Crystal; Space group; Case; Functional; Result; expt.
TePCl; No. 156; on the lattice of TeAsCl; r2SCAN-L; computed minimum direct band gap 1.109 eV; -
YK2BiSeS3; Pm; -; HSE06; computed minimum direct band gap 2.886 eV; -
RuTiLiSb; No. 216; -; SCAN; computed minimum direct band gap 1.683 eV; -
ZnS; No. 186; +0.75% uniaxial strain along [1-100]; HSE06; computed minimum direct band gap 3.372 eV; unstrained ZnS (cubic, F-43m): band gap = 3.67 eV (298 K)
Sc2O2S; No. 164; -; DD-RSH-CAM; computed minimum direct band gap 4.454 eV; -
GaAl3Fe2; No. 5; +1% biaxial strain in the (001) plane, other dimensions held; r2SCAN; computed minimum direct band gap 0.683 eV; -
Na4TeO5; No. 79; -0.5% biaxial strain in the (110) plane; TPSSh; computed minimum direct band gap 3.253 eV; -
BiAsOS2; No. 129; -; rev-vdW-DF2; computed minimum direct band gap 0.574 eV; -
rock-salt ZnO; Fm-3m; -0.75% biaxial strain in the (110) plane; DD-RSH-CAM; computed minimum direct band gap 4.638 eV; unstrained ZnO (hexagonal, P63mc): band gap = 3.3 eV
CuAu-ordered AlGaN2; -; at 5 GPa; HSE06; computed minimum direct band gap 4.376 eV; -
SbSeCl; No. 11; -; GW (G₀W₀@PBE); computed minimum direct band gap 1.661 eV; -
Ge3N4; No. 159; -1.2% uniaxial strain along [11-20]; PBEsol0; computed minimum direct band gap 4.660 eV; -
VNbAl2O8; No. 51; +2.4% biaxial strain in the (001) plane, other dimensions held; HSE06; "computed minimum direct band gap 4.516 eV; strain energy 15.96 meV per atom; average of the two in-plane principal stresses (tension taken as positive) 9.143 GPa"; -
r-BN; -; +2% uniaxial strain along [11-20], other dimensions held; HSE06; computed minimum direct band gap 6.021 eV; BN (hexagonal layered, P63/mmc): smallest direct gap = 6.36 eV (film, 300 K, photocurrent excitation spectroscopy)
Mo4SSe3Te4; No. 8; +3.6% shear strain between [010] and [100]; HSE06@PBE; computed minimum direct band gap 1.356 eV; -
chalcopyrite CuInS2; I-42d; +3% biaxial strain in the (001) plane, other dimensions held; N12-SX; "computed minimum direct band gap 1.186 eV; strain energy 15.82 meV per atom; average of the two in-plane principal stresses (tension taken as positive) 3.947 GPa"; unstrained CuInS2 (chalcopyrite, I-42d): band gap = 1.5 eV